Q: What does r²SCAN give for Cu2Al2Se3S in #5 (remark: without LO-TO splitting)?
A: The highest optical phonon frequency at Γ is 411 cm^-1.

Q: What does SevenNet-0 (machine-learned potential) give for Sr2ZnNSb in #11 (remark: without LO-TO splitting)?
A: The highest optical phonon frequency at Γ is 516 cm^-1.

Q: What does PET-OMat-S (machine-learned potential) give for YbAg2 in #227 (remark: without LO-TO splitting)?
A: The highest optical phonon frequency at Γ is 224 cm^-1.

Task: estimate the PBEsol result for GaAl2C in P63/mmc (remark: without LO-TO splitting).
Answer: highest optical phonon frequency at Γ 614 cm^-1

Q: What does HSE06 give for Ag2B in P63/mmc (remark: without LO-TO splitting)?
A: The highest optical phonon frequency at Γ is 433 cm^-1.

Task: estimate the r²SCAN result for Cs2SrPuO6 in Fm-3m (remark: without LO-TO splitting).
Answer: highest optical phonon frequency at Γ 715 cm^-1

Task: estimate the HISS result for ScRhPt2 in #123 (-2% uniaxial strain along [100]) (remark: without LO-TO splitting).
Answer: highest optical phonon frequency at Γ 253 cm^-1

Task: estimate the CHGNet 0.3.0 (machine-learned potential) result for Rb2CsKAg4S4 in #12 (+2% biaxial strain in the (100) plane, other dimensions held) (remark: without LO-TO splitting).
Answer: highest optical phonon frequency at Γ 186 cm^-1

Task: estimate the r2SCAN+rVV10 result for LaInSe2 in Amm2 (remark: has imaginary modes; without LO-TO splitting).
Answer: highest optical phonon frequency at Γ 203 cm^-1

Task: estimate the SevenNet-0 (machine-learned potential) result for Ba2ScBiO6 in #148 (+2% biaxial strain in the (0001) plane, other dimensions held) (remark: without LO-TO splitting).
Answer: highest optical phonon frequency at Γ 596 cm^-1

Q: What does LDA give for ordered Hg0.75Zn0.25Te in #38 (remark: without LO-TO splitting)?
A: The highest optical phonon frequency at Γ is 169 cm^-1.

Q: What does HSE06 give for B33 NiTi (-1.5% biaxial strain in the (001) plane) (remark: without LO-TO splitting)?
A: The highest optical phonon frequency at Γ is 268 cm^-1.

Task: estimate the r²SCAN result for Sr5S4Se in C2/m (remark: without LO-TO splitting).
Answer: highest optical phonon frequency at Γ 242 cm^-1

Task: estimate the PBEsol result for YScInN3 in P3m1 (remark: without LO-TO splitting).
Answer: highest optical phonon frequency at Γ 587 cm^-1

Task: estimate the PET-MAD-S 1.6 (machine-learned potential) result for CaAgCuSi2 in #119 (at 6 GPa) (remark: without LO-TO splitting).
Answer: highest optical phonon frequency at Γ 483 cm^-1

Task: estimate the r2SCAN+rVV10 result for CrSBr in Pmmn (remark: without LO-TO splitting).
Answer: highest optical phonon frequency at Γ 362 cm^-1
In experiments on it, the highest zone-centre phonon is 367.5 cm⁻¹ (orthorhombic layered, single crystal, Raman scattering).

Task: estimate the GFN1-xTB (tight binding) result for WMo3Se8 in P-6m2 (-1.5% uniaxial strain along [11-20]) (remark: doubtful: it relaxed to a cell whose proportions differ from the given one's by over 8%; without LO-TO splitting).
Answer: highest optical phonon frequency at Γ 304 cm^-1

Q: What does PET-OMat-S (machine-learned potential) give for CuNi5B6 in #8 (remark: without LO-TO splitting)?
A: The highest optical phonon frequency at Γ is 746 cm^-1.

Q: What does HSE06 give for Be2PbZnTe4 in #156 (remark: without LO-TO splitting)?
A: The highest optical phonon frequency at Γ is 433 cm^-1.

Q: What does r²SCAN give for ordered NiGe0.5Si0.5 in #11 (remark: without LO-TO splitting)?
A: The highest optical phonon frequency at Γ is 391 cm^-1.

Q: What does HSE06 give for SrZn3Si in #107 (remark: without LO-TO splitting)?
A: The highest optical phonon frequency at Γ is 287 cm^-1.

Q: What does PBEsol give for VRh6In in #123 (remark: without LO-TO splitting)?
A: The highest optical phonon frequency at Γ is 240 cm^-1.

Task: estimate the MACE-MPA-0 (machine-learned potential) result for VFe2ZnN in P4/mmm (remark: not the ground state; without LO-TO splitting).
Answer: highest optical phonon frequency at Γ 538 cm^-1

Task: estimate the SevenNet-0 (machine-learned potential) result for RuGaO3 in #148 (remark: without LO-TO splitting).
Answer: highest optical phonon frequency at Γ 619 cm^-1